Experimental results

## Fe2W (P63/mmc, 12 atoms per cell)
Experimental results
conventional cell volume: 149.1 Å³, or 12.42 Å³ per atom

## Ge2W (I4/mmm, 6 atoms per cell, powder, diffraction)
Experimental results
conventional cell volume: 90.3 Å³, or 15.05 Å³ per atom

## BH7C4N2O2F2 (P21/c, Z = 4, 120 K, diffraction)
Experimental results
conventional cell volume: 688.4 Å³, or 9.56 Å³ per atom

## ZnSb2O6 (ordoñezite, P42/mnm, Z = 2)
Experimental results
conventional cell volume: 201.5 Å³, or 11.20 Å³ per atom

## Zr3Al (L1_2, Pm-3m, 4 atoms per cell)
Experimental results
conventional cell volume: 83.63 Å³, or 20.91 Å³ per atom

## C10H8Br2N2Zn (P-1, 46 atoms per cell, 191 K, diffraction)
Experimental results
conventional cell volume: 590.5 Å³, or 12.84 Å³ per atom

## Ba2UCuO6 (I4/mmm, Z = 2)
Experimental results
conventional cell volume: 295.9 Å³, or 14.79 Å³ per atom

## V2ZnO4 (spinel, Fd-3m, 56 atoms per cell)
Experimental results
conventional cell volume: 588.5 Å³, or 10.51 Å³ per atom

## Gd3WO6Cl3 (P63/m, Z = 2, single crystal, single-crystal XRD)
Experimental results
conventional cell volume: 379.9 Å³, or 14.61 Å³ per atom

## Fe2SiO4 (Pnma, Z = 4, 296 K, diffraction)
Experimental results
conventional cell volume: 301.8 Å³, or 10.78 Å³ per atom

## BaBe2B2O6 (Fddd, Z = 8, diffraction)
Experimental results
conventional cell volume: 958.4 Å³, or 10.89 Å³ per atom

## ErOF (rhombohedral, R-3m, Z = 6, hexagonal axes)
Experimental results
conventional cell volume: 233 Å³, or 12.94 Å³ per atom